Simulation summary

Formula & Symmetry & System & Method & Remark & Result & observed \\
\hline
C7H11MnN5O7 & P-1, no. 2 & - & r2SCAN+rVV10 shifted to the HSE06 gap & - & refractive index at 589 nm (at 40° from a) 1.50; refractive index at 589 nm (at 45° from c) 1.71; refractive index at 589 nm (nearly perpendicular to the ac plane) 1.80 & - \\
CsTiI3 & C2/c & - & r2SCAN+U+rVV10 & - & shear modulus 5.6 GPa; Young's modulus 15.0 GPa; Poisson ratio 0.34; density 4.68 g/cm³; hydrostatic bulk modulus 15.6 GPa; universal anisotropy index 4.6 & - \\
Pt deposited on Ge(110) & - & - & r²SCAN & - & interface energy -2.14 J/m² & - \\
Hf2V2W3 & R-3m & - & r²SCAN & - & volume 16.5 Å³/atom & - \\
Zn3SnSeTe3 & P4/mmm & - & SCAN & - & theoretical band gap 0.00 eV & - \\
film of cubic ZrO2(110) on Sr3GeO(100) & - & - & r2SCAN+rVV10 & - & work of separation 1.20 J/m²; shortest distance across 2.31 Å; interface dipole -0.0257 eV & - \\
Ag3Ge2Si3P6 & I-43m, no. 217 & - & r²SCAN & - & formation energy -0.15 eV/atom & - \\
SrScSi & P4/nmm & - & r²SCAN & - & bulk modulus 46 GPa & - \\
La2InSb & Cmcm, no. 63 & - & r2SCAN+rVV10 & - & mean interband ε2 from 800 to 2500 nm 13 & - \\
AuAg7 & Fm-3m, no. 225 & platinum on the silver site (Pt(Ag)) (next to 12 Ag), site fraction 1/28 & r2SCAN+SOC & - & density of states within about 0.4 eV of the Fermi level 0.255 states/eV per atom & - \\
CrB-type ScSi & Cmcm, no. 63 & - & HSE12s+SOC & - & density of states within about 0.2 eV of the Fermi level 0.401 states/eV per atom; mean Fermi velocity 5.526 10⁵ m/s & - \\
marcasite-type RuP2 & Pnnm, no. 58 & - & r2SCAN+D4 & - & formation energy -0.72 eV/atom & - \\
Ti3Ta2NbRu6 & I4mm, no. 107 & neutral tantalum on the titanium site (Ta(Ti)) (site 2 of 3), 24-atom supercell, elemental reference states & r²SCAN & - & formation energy 1.19 eV & - \\
GaAl4As4Sb & Imm2, no. 44 & biaxially strained by +0.75% in the (001) plane & MACE-MPA-0 (machine-learned potential) & - & energy relative to the unstrained cell 0.700 meV/atom; mean in-plane stress, positive in tension 0.601 GPa & - \\
PtO2/PbI2 van der Waals heterostructure & - & - & r2SCAN+rVV10 & - & binding energy 11.5 meV/Å²; spacing 3.18 Å; interface dipole 0.146 eV & - \\
HfPd8Sn2 & C2/m, no. 12 & - & r²SCAN & - & volume 16.4 Å³/atom & - \\
TiCu5 & F-43m, no. 216 & (331) surface & r²SCAN & - & surface energy 1.81 J/m2 & - \\
GaCl2 & Pnna & - & r2SCAN+rVV10 & - & distance to the next valence band 0.00 eV & - \\
ML phosphorene on a Cu3Au(111) electrode & - & - & r2SCAN+rVV10 & - & unrelaxed work of separation 1.200 J/m²; spacing 2.338 Å; work function of the contact 4.990 eV; change of vacuum level on adding the sheet -0.399 eV & - \\
Pt7Cu & Fm-3m, no. 225 & - & optB88-vdW & - & density of states within about 0.2 eV of the Fermi level 1.247 states/eV per atom & - \\
Co2AgSn4 & R-3m, no. 166 & - & MACE-MPA-0 (machine-learned potential) & - & lowest optical phonon at the zone centre (negative if imaginary) 67.95 cm⁻¹ & - \\
PbAs2Te4 & R-3m, no. 166 & using the GeAs2Te4 cell parameters & r2SCAN+rVV10 & - & lowest optical phonon at the zone centre (negative if imaginary) 40.81 cm⁻¹ & - \\
rutile GeO2 & P4_2/mnm, no. 136 & germanium–oxygen divacancy (V(Ge)–V(O)) & HSE & v_Ge–v_O(+2) can rearrange into a lower defect; the host may rearrange around v_Ge–v_O(+2); a lower state of v_Ge–v_O(+2) may be missing; v_Ge–v_O can rearrange into a lower defect; v_Ge(0) can rearrange into a lower defect; the host may rearrange around v_Ge(0); v_Ge can rearrange into a lower defect & binding energy (positive if they attract) (v_Ge(0) + v_O(+2) → v_Ge–v_O(+2)) 2.15 eV & - \\
La8PtAs3Te4 & R-3m, no. 166 & neutral tellurium vacancy (V(Te)) (site 2 of 2), 32 atoms per supercell & HSE & - & density of states within about 0.4 eV of the Fermi level 0.572 states/eV per atom & - \\
columbite-type ZnV2O6 & - & molybdenum on the vanadium site (Mo(V)) & r2SCAN with HSE06 band edges & further charges may be stable & emission width at 300 K (hole capture at charge 0) 0.61 eV & - \\
Y4Hf3O12 & P-1 & Zr on Y's site, site 2i at 0.11 0.13 0.4 & HSE & - & transition level above valence band (+1/0) 5.28 eV; transition level below conduction band (+1/0) 0.83 eV & - \\
anti-K2NiF4-type Ca4Sb2O & - & - & r2SCAN+rVV10 & - & theoretical band gap 1.23 eV & - \\
GaSb-I & - & ε_biax = +2% in the (001) plane, all other strains zero & GGA-PBEsol & without LO-TO splitting & highest zone-center phonon 209 cm-1 & unstrained GaSb (zinc blende, F-43m): highest zone-centre phonon = 225.6 cm⁻¹ (Raman scattering) \\
NbPt & P4/mmm & - & vdW-DF3-opt2 & - & volume 16.1 Å³/atom & - \\
Mo3Te4Se2 & P3m1, no. 156 & - & r2SCAN+rVV10 and r2SCAN & - & mean electronic permittivity 14.18 & - \\
Rb3Sr2UO6 & C2/m, no. 12 & - & r2SCAN+U & - & other spins edge below the valence band top 1.40 eV; other spins edge above the conduction band bottom 0.16 eV & - \\
Ca2AlF7 & Pnma, no. 62 & - & r²SCAN & - & energy above hull 1 meV/atom; cohesive energy 5.48 eV/atom; density 3.12 g/cm³ & - \\